Computed values

Ca2Pd4Sb3As (P-4m2) was studied in r²SCAN, where its formation energy per atom equals -0.75 eV/atom.
La₂Zn₅Al₃ (Ibam) was studied in r²SCAN, where its formation energy per atom equals -0.46 eV/atom.
Nd2As4O9 (P-1) was studied in r²SCAN, where its formation energy per atom equals -2.20 eV/atom.
Within PET-OMAD-S (machine-learned potential), ordered Ti₀.₇₅Hf₀.₂₅ (P6₃/mmc) is found to have a formation energy per atom of 0.02 eV/atom.
Within r²SCAN, CaBi₂O₄ (Imma) is found to have a formation energy per atom of -1.76 eV/atom.
Within r²SCAN, PtSiSb2 (P21/c) is found to have a formation energy per atom of -0.35 eV/atom.
InNbO₄ (Cmcm) was studied in PBEsol, where its formation energy per atom equals -2.20 eV/atom.
Eu₂SiS₄ (P2₁/m) was studied in r²SCAN, where its formation energy per atom equals -1.77 eV/atom.
Within RPA@r²SCAN, LaPtAs (P-6m2) is found to have a formation energy per atom of -1.35 eV/atom.
Within HSE06, corrected for spin-orbit coupling, BiCu₃O₂(SeO₃)₂Cl (Pmmn) is found to have a formation energy per atom of -0.85 eV/atom.
Within r²SCAN, MoSi2 (Fddd) is found to have a formation energy per atom of -0.38 eV/atom. When MoSi2 (I4/mmm) is measured, the formation enthalpy is -131 kJ/mol, or -0.454 eV/atom (298 K, thermochemical tables).
Sr₃CdO₄ (Pm-3m) was studied in r²SCAN+rVV10, where its formation energy per atom equals -2.57 eV/atom.